{"compound": "MgNb2O6", "space_group": "Pbcn", "method": "HSE06", "calculated band gap [eV]": 5.20, "observed": "optical gap = 4.2 eV (single crystal, 15 K, optical absorption edge)"}
{"compound": "Ba2MnSe3", "space_group": "Pnma", "system": "at 300 K", "method": "r²SCAN+rVV10", "frequency ω at which the normalized cumulative κL reaches 50% [1/cm]": 39, "frequency ω at which the normalized cumulative κL reaches 90% [1/cm]": 90}
{"compound": "CsSb2F7", "space_group": "C2/c", "method": "r²SCAN", "shear modulus of elasticity [GPa]": 6.3, "E-modulus [GPa]": 16.6, "Poisson's ratio": 0.31, "D_calc [g/cc]": 4.50, "B [GPa]": 11.4, "universal elastic anisotropy (AU)": 7.6}
{"compound": "amorphous Y2O3", "system": "Si on O's site", "method": "HSE06", "remark": "this method missed its lab check; a learned potential made the glass; only 2 of 6 sites gave a value", "std. dev. over sites, vertical level vs. VBM, +2 → +1 [eV]": 0.54}
{"compound": "K3AcPu2Te6", "space_group": "C2/m", "method": "r²SCAN+rVV10", "formation energy relative to the convex hull [meV atom⁻¹]": 4, "cohesive energy Ec [eV per atom]": 3.97, "D_calc [g/cc]": 5.82, "formation energy with SOC [eV per atom]": -1.532}
{"compound": "NiPtPb2", "space_group": "P-3m1", "method": "PBEsol", "calculated band gap [eV]": 0.00}
{"compound": "Ba2SrCaSe4", "space_group": "P2/m", "system": "holes", "method": "HSE06+SOC", "maximum power factor divided by relaxation time at 300 K [×10¹⁰ W/(m K² s)]": 6.7, "maximum power factor divided by relaxation time at 600 K [×10¹⁰ W/(m K² s)]": 20, "maximum power factor divided by relaxation time at 900 K [×10¹⁰ W/(m K² s)]": 35}
{"compound": "cubic CaF2 (111)/orthorhombic antiperovskite Ca3AsN (110) heterostructure, fit 3", "method": "r²SCAN+rVV10 with HSE06 band edges", "valence band offset (CaF2 relative to Ca3AsN) [eV]": -7.49, "conduction band offset (CaF2 relative to Ca3AsN) [eV]": 0.373}
{"compound": "Tl3GdI6", "space_group": "C2", "method": "HSE06", "calculated band gap [eV]": 3.28}
{"compound": "CaFe2O4-type BaLa2O4", "method": "r²SCAN", "elastic compliance constant s11 at T = 0 K [1/TPa]": 11.8, "elastic compliance constant s22 at T = 0 K [1/TPa]": 6.97, "elastic compliance constant s33 at T = 0 K [1/TPa]": 8.73, "elastic compliance constant s12 at T = 0 K [1/TPa]": -3.14, "elastic compliance constant s13 at T = 0 K [1/TPa]": -1.81, "elastic compliance constant s23 at T = 0 K [1/TPa]": -2.75}
{"compound": "RbK2CrF8", "space_group": "P2/m", "method": "HSE06", "calculated band gap [eV]": 3.38}
{"compound": "CsGaS2-mC16", "space_group": "C2/c", "method": "evGW@r²SCAN", "calculated lowest direct bandgap [eV]": 5.669}
{"compound": "YMoGe", "space_group": "P4/nmm", "method": "PBEsol", "remark": "without LO-TO splitting", "ω_max(Γ) [1/cm]": 254}
{"compound": "Al6Ge5", "space_group": "R-3c", "system": "P on Ge's site, site 12c at 0 0 0.14", "method": "r²SCAN with HSE06 band edges", "(+/0) level relative to the valence band maximum [eV]": 0.82, "(+/0) level's depth below the conduction band minimum [eV]": 0.00}
{"compound": "TlV(SeO4)2", "space_group": "C2/m", "method": "r²SCAN", "energy separation to the next valence band of the same spin [eV]": 0.14}
{"compound": "InNbO3", "space_group": "R-3", "system": "electrons in the conduction band", "method": "r²SCAN+SOC", "remark": "The undoped crystal's own electrons and holes change the coefficient by 10 μV/K or more up to 10¹⁸ per cm³ at 900 K, and the second set's often at heavier doping and lower temperature too. Those values hang on the gap, and on giving electrons and holes the same relaxation time. r2SCAN usually makes a gap too narrow. HSE06 gives these bands a gap of 1.53 eV", "Seebeck coefficient α for a doping density of 1e+18/cm³ at 900 K [μV/K]": -360, "Seebeck coefficient α for a doping density of 1e+19/cm³ at 900 K [μV/K]": -598, "Seebeck coefficient α for a doping density of 1e+20/cm³ at 900 K [μV/K]": -407, "Seebeck coefficient α for a doping density of 1e+21/cm³ at 900 K [μV/K]": -208}
{"compound": "Ba2Bi2O5", "space_group": "P21/c", "system": "Bi vacancy", "method": "r²SCAN with HSE06 band edges", "ZPL (e⁻ capture at q = -2) [eV]": 1.41, "relaxation energy E_rel (electron capture, initial charge -2) [eV]": 0.78, "average phonon energy for electron capture in charge state -2 [meV]": 29, "classical CC-diagram barrier to nonradiative electron trapping by a defect of charge -2 [eV]": 0.13, "luminescence band maximum for radiative capture of an electron by the defect with charge -2 [eV]": 0.63, "full width at half maximum of the emission band at 300 K for electron capture at charge -2 [eV]": 0.50}
{"compound": "MoRu3Cu2", "space_group": "P4/mmm", "method": "r²SCAN", "ρ × λ parallel to the c axis [10⁻¹⁶ Ω m²]": 9.611}
{"compound": "trigonal PtSe2 (0001)/chalcopyrite AgInTe2 (001) junction", "method": "r²SCAN+rVV10", "remark": "this method failed a lab check: work of separation", "work of separation W_sep [J m⁻²]": 0.18}
{"compound": "Ru3Co4Cu", "space_group": "Cm", "method": "PBEsol", "average volume per atom [Å3/atom]": 11.7}
{"compound": "MgGaAlSe4", "space_group": "I-4", "method": "r²SCAN and r²SCAN+rVV10", "highest linear electro-optical (Pockels) coefficient [pm/V]": 2.59, "(n³r)_max [pm/V]": 32.6, "largest n³r divided by the dielectric constant along the field [pm/V]": 4.09}
{"compound": "sapphire (Al2O3)", "system": "pair made of Mg substituting for Al and an Al-site vacancy", "method": "HSE06", "remark": "Mg_Al–v_Al can rearrange into a lower defect", "(-/2-) level relative to the valence band maximum [eV]": 1.81, "(-/2-) level's depth below the conduction band minimum [eV]": 6.30, "(2-/3-) level relative to the valence band maximum [eV]": 1.87, "(2-/3-) level's depth below the conduction band minimum [eV]": 6.23}
{"compound": "Ba2PaZrO6", "space_group": "P4/mmm", "method": "r²SCAN", "absorption cross section per unit volume of a small sphere in water from 400 to 700 nm [μm²/μm³]": 1.2, "absorption cross section per unit volume of a small sphere in water from 700 to 1350 nm [μm²/μm³]": 1.8}
{"compound": "C24H22I6S6", "space_group": "P-1", "method": "r²SCAN+rVV10", "average volume per atom [Å3/atom]": 14.9}